Computed values

[r²SCAN+rVV10] β-glycine (aminoethanoic acid): E_form = -0.64 eV atom⁻¹ [expt.: formation enthalpy = -528.1 kJ/mol, or -0.5473 eV/atom (298.15 K, Active Thermochemical Tables evaluation)]
[DFT (r2SCAN)] Sr3Rh4Al12 (P63/mmc): elastic stiffness constant C11 = 207 GPa, elastic stiffness constant C12 = 68.5 GPa, elastic stiffness constant C13 = 48.4 GPa, elastic stiffness constant C33 = 214 GPa, elastic stiffness constant C44 = 67.2 GPa